compound; space group; system; observed; theory; remark; result
PbGe4; R-3m; with the lattice vectors of SnGe4; -; DFT-PBEsol; -; theoretical VBM–CBM gap 0.0 eV
Cs2CaCd2S4(010) slab; C2/m; 4.2 Å thick film; -; PET-OMAD-S (machine-learned potential); -; surface energy γ 0.5 J/m²
1T-HfS2; P-3m1; 2 GPa; HfS2 (P-3m1) at ambient pressure: highest zone-centre phonon 336 cm⁻¹ (single crystal, Raman scattering); optB88-vdW; without LO-TO splitting; highest phonon wavenumber at q = 0 (without LO–TO splitting) 342 cm⁻¹
Ga2Al2As3Sb; Cmm2; -; -; DFT (LDA); -; E_f -0.3 eV per atom
Ca2NiGe3; Fmmm; -; -; DFT-r2SCAN; -; "CIELAB lightness 71; a* (CIELAB colour) 0.00; b* coordinate in CIELAB colour space 1; CIELAB chroma C* 1"
Cu6ScO8Cl; Fm-3m; -; -; DFT-r2SCAN; -; "first-neighbor distance r(Cu–O) 1.89 Å; first-neighbor distance r(Sc–O) 2.21 Å; first-neighbor distance r(Cu–Cl) 3.20 Å"
Zr6RuRh; I4/mmm; -; -; PET-OMat-S (machine-learned potential); -; "Hill shear modulus 45.46 GPa; isotropic Young's modulus in the Voigt–Reuss–Hill (VRH) scheme 120.2 GPa; C11 174.4 GPa; C12 100.3 GPa; C13 80.19 GPa; C33 152.9 GPa"
HfSnS3; Pnma; Nb on Hf's site; -; DFT-HSE06; -; "donor level (0/+1) above Ev 0.75 eV; donor level (0/+1) below Ec 0.92 eV; acceptor level (−1/0) above Ev 1.15 eV; acceptor level (−1/0) below Ec 0.52 eV; double acceptor level (−2/−1) above Ev 1.64 eV; double acceptor level (−2/−1) below Ec 0.03 eV"
Cs2Li2NpSe4; C2/m; -; -; r²SCAN+rVV10; -; E_f -1.6 eV per atom
La2PN; P2/c; calculated at 600 K; -; DFT-r2SCAN; -; "median mean free path (MFP) of heat-conducting phonons 20 nm; median group speed of heat-conducting phonon modes 2.2 km/s; median relaxation time τ of the heat carriers 8.8 ps"
beta-GaS; -; -; -; a thermal average over PBEsol's bands (fitted to HSE06's); -; hole conductivity effective mass (HSE06 bands) 0.559 mₑ
KV(SO4)2; R-3; -; -; r²SCAN+U shifted to the HSE06 gap; -; "refractive index at 589 nm (E ⊥ c) 1.69; index of refraction along c at a wavelength of 589 nm 1.68"